First-principles data

* 7.3Bi₂O₃–4.5Al₂O₃–88.3TeO₂ glass (mol%): r²SCAN+rVV10 (remark: a learned potential made the glass) vibrational entropy at 300 K 2.92 k_B per atom, zero-point energy 61.8 meV/atom
* orthorhombic Sr₂Pd₈P (Amm2): DFT-r2SCAN energy above hull 0.0 meV/atom, cohesive energy 4.23 eV/atom, states at Fermi level 0.43 per eV per atom, unenhanced Sommerfeld coefficient 11.1 mJ/(mol K²), density 8.58 g/cm³
* AlB2-type NbB₂, under +2.25% shear between [11̄00] and [112̄0]: PBEsol+DMFT electronic heat capacity coefficient γ 2.577 mJ/(mol K²); vs experiment: NbB2 (P6/mmm): Sommerfeld coefficient 2.22 mJ/(mol K²) (roughly, below 10 K, by relaxation calorimetry, on a polycrystal)
* monoclinic PdAs₂ (C2/c): DFT-r2SCAN isochoric heat capacity (50 K) 19.5 J/(mol K), isochoric heat capacity (100 K) 44.4 J/(mol K), isochoric heat capacity (200 K) 64.2 J/(mol K), isochoric heat capacity (298 K) 69.6 J/(mol K), isochoric heat capacity (600 K) 73.5 J/(mol K), isochoric heat capacity (1000 K) 74.4 J/(mol K)
* monoclinic WO₂ (P2₁): r²SCAN, harmonic, at constant volume harmonic heat capacity at 298 K by r2SCAN 53.7 J/(mol K); vs experiment: WO2 (P21/c): heat capacity 56.1 J/(mol K) (298 K)
* Sc3ZnAl3Si2 (P-62m): DFT-r2SCAN energy above hull 23 meV/atom, cohesive energy 4.34 eV/atom, states at Fermi level 0.52 per eV per atom, unenhanced Sommerfeld coefficient 10.98 mJ/(mol K²), density 3.64 g/cm³
* löllingite (FeAs₂), under 2 GPa pressure: PET-OMAD-S (machine-learned potential) lowest optical phonon at the zone centre (negative if imaginary) 119.4 cm⁻¹, mean linear thermal expansion coefficient at 300 K 7.550 10⁻⁶/K, mean Grüneisen parameter at 300 K 1.330, heat capacity at constant pressure at 300 K 68.37 J/(mol K), entropy at 298.15 K 79.08 J/(mol K); vs experiment: FeAs2 (Pnnm) at ambient pressure: heat capacity 17.8 cal/(mol K) (single crystal, 283 to 373 K, constant value given for the temperature range), standard entropy 80.1 J/(mol K) (298.15 K, evaluated compilation)
* monoclinic FeNi₂PdPt (P2₁/m): DFT-r2SCAN energy above hull 100 meV/atom, cohesive energy 4.85 eV/atom, states at Fermi level 0.86 per eV per atom, unenhanced Sommerfeld coefficient 10.10 mJ/(mol K²), density 12.26 g/cm³, formation energy with spin-orbit coupling -0.097 eV/atom
* hexagonal CsC₆ (P6₃/mmc): DFT-r2SCAN energy above hull 5 meV/atom, cohesive energy 6.70 eV/atom, states at Fermi level 0.22 per eV per atom, unenhanced Sommerfeld coefficient 3.64 mJ/(mol K²), density 3.58 g/cm³
* hexagonal Sc₄InBiN₂ (P6̄m2): DFT-r2SCAN energy above hull 138 meV/atom, cohesive energy 5.10 eV/atom, states at Fermi level 0.48 per eV per atom, unenhanced Sommerfeld coefficient 9.04 mJ/(mol K²), density 6.33 g/cm³, formation energy with spin-orbit coupling -1.298 eV/atom
* tetragonal Ba₂AuIn₄Sn₃ (P4̄m2): DFT-r2SCAN energy above hull 64 meV/atom, cohesive energy 3.17 eV/atom, states at Fermi level 0.35 per eV per atom, unenhanced Sommerfeld coefficient 8.3 mJ/(mol K²), density 7.06 g/cm³, formation energy with spin-orbit coupling -0.486 eV/atom
* monoclinic Ca₂ZnSe₃ (Cc): r²SCAN+rVV10, harmonic ratio of the lowest phonon gap's upper edge to its lower (1 if there is no gap) by r2SCAN 1, zero-point energy by r2SCAN 27.4 meV per atom, vibrational entropy at 298 K by r2SCAN 222.6 J/(mol K)
* amorphous Bi50Ta50 oxide: r²SCAN+rVV10 (remark: a learned potential made the glass) vibrational entropy at 300 K 2.93 k_B per atom, zero-point energy 61.6 meV/atom
* monoclinic TaNb₄Pt (P2₁/m): DFT-r2SCAN energy above hull 92 meV/atom, cohesive energy 6.80 eV/atom, states at Fermi level 0.80 per eV per atom, unenhanced Sommerfeld coefficient 11.34 mJ/(mol K²), density 11.93 g/cm³, formation energy with spin-orbit coupling -0.243 eV/atom
* Sc3Ir2 (P-3m1): DFT-r2SCAN energy above hull 31 meV/atom, cohesive energy 6.20 eV/atom, states at Fermi level 0.68 per eV per atom, unenhanced Sommerfeld coefficient 8.05 mJ/(mol K²), density 8.85 g/cm³, formation energy with spin-orbit coupling -0.920 eV/atom
* monoclinic KBi₂VO₆ (Cc): r²SCAN+rVV10, harmonic, at constant volume harmonic heat capacity at 298 K by r2SCAN 201 J/(mol K)
* cubic LuZr₃N₄ (Pm3̄m): DFT-PBEsol lowest optical phonon at the zone centre (negative if imaginary) 171.1 cm⁻¹, mean linear thermal expansion coefficient at 300 K 6.396 10⁻⁶/K, mean Grüneisen parameter at 300 K 1.749, heat capacity at constant pressure at 300 K 161.04 J/(mol K), entropy at 298.15 K 154.96 J/(mol K)
* monoclinic CrV₃P₄ (Pm), ε_biax = -1% in the (001) plane: PBEsol+DMFT electronic heat capacity coefficient γ 13.104 mJ/(mol K²)
* tetragonal Li₄TaO₄ (I4/m): DFT-r2SCAN energy above hull 105 meV/atom, cohesive energy 5.22 eV/atom, states at Fermi level 0.03 per eV per atom, unenhanced Sommerfeld coefficient 0.63 mJ/(mol K²), density 4.77 g/cm³, formation energy with spin-orbit coupling -2.368 eV/atom
* monoclinic SrMg₃Si₂ (C2/m): DFT-r2SCAN energy above hull 52 meV/atom, cohesive energy 3.00 eV/atom, states at Fermi level 0.29 per eV per atom, unenhanced Sommerfeld coefficient 4.14 mJ/(mol K²), density 2.63 g/cm³
* tetragonal YSc₂In (P4/mmm): DFT-r2SCAN energy above hull 42 meV/atom, cohesive energy 3.98 eV/atom, states at Fermi level 0.81 per eV per atom, unenhanced Sommerfeld coefficient 7.68 mJ/(mol K²), density 4.84 g/cm³
* CaB2C2 (I4/mcm): DFT-PBEsol lowest optical phonon at the zone centre (negative if imaginary) 206.3 cm⁻¹, mean linear thermal expansion coefficient at 300 K 6.957 10⁻⁶/K, mean Grüneisen parameter at 300 K 1.018, heat capacity at constant pressure at 300 K 69.35 J/(mol K), entropy at 298.15 K 54.95 J/(mol K)
* tetragonal NbPd₆Au₂ (P4₂/mnm): DFT-r2SCAN energy above hull 19 meV/atom, cohesive energy 4.49 eV/atom, states at Fermi level 0.44 per eV per atom, unenhanced Sommerfeld coefficient 9.36 mJ/(mol K²), density 13.28 g/cm³, formation energy with spin-orbit coupling -0.289 eV/atom
* orthorhombic SrAgSb₂ (Pnma): r²SCAN+rVV10 energy above hull 62 meV/atom, cohesive energy 3.27 eV/atom, states at Fermi level 0.53 per eV per atom, unenhanced Sommerfeld coefficient 4.96 mJ/(mol K²), density 6.53 g/cm³, formation energy with spin-orbit coupling -0.596 eV/atom
* tetragonal Ti₂TaGe₂ (P4/mbm): DFT-r2SCAN energy above hull 0.0 meV/atom, cohesive energy 5.66 eV/atom, states at Fermi level 0.43 per eV per atom, unenhanced Sommerfeld coefficient 5.10 mJ/(mol K²), density 8.75 g/cm³, formation energy with spin-orbit coupling -0.647 eV/atom
* orthorhombic WRuAg₂ (Cmcm): PBEsol+DMFT electronic heat capacity coefficient γ 5.968 mJ/(mol K²)
* tetragonal SrY₄Mg₅ (P4/mmm): DFT-r2SCAN energy above hull 14 meV/atom, cohesive energy 2.78 eV/atom, states at Fermi level 0.86 per eV per atom, unenhanced Sommerfeld coefficient 20.3 mJ/(mol K²), density 3.20 g/cm³
* YPd5Ge2 (Immm): DFT-r2SCAN energy above hull 58 meV/atom, cohesive energy 4.72 eV/atom, states at Fermi level 0.42 per eV per atom, unenhanced Sommerfeld coefficient 7.84 mJ/(mol K²), density 9.34 g/cm³
* monoclinic CoAl₂Si₂ (C2/m): DFT-r2SCAN isochoric heat capacity (50 K) 11.0 J/(mol K), isochoric heat capacity (100 K) 46.5 J/(mol K), isochoric heat capacity (200 K) 91.5 J/(mol K), isochoric heat capacity (298 K) 108.0 J/(mol K), isochoric heat capacity (600 K) 120.0 J/(mol K), isochoric heat capacity (1000 K) 123.0 J/(mol K)
* Ac2Ni2Se (R-3m): r²SCAN+rVV10 energy above hull 0.0 meV/atom, cohesive energy 5.04 eV/atom, states at Fermi level 0.82 per eV per atom, unenhanced Sommerfeld coefficient 9.70 mJ/(mol K²), density 8.60 g/cm³, formation energy with spin-orbit coupling -1.004 eV/atom
* ScAgGa (P-6m2): DFT-r2SCAN energy above hull 7 meV/atom, cohesive energy 3.71 eV/atom, states at Fermi level 0.58 per eV per atom, unenhanced Sommerfeld coefficient 4.11 mJ/(mol K²), density 6.71 g/cm³
* tetragonal ScFeGa₅ (P4/mmm): PBEsol+DMFT electronic heat capacity coefficient γ 9.163 mJ/(mol K²)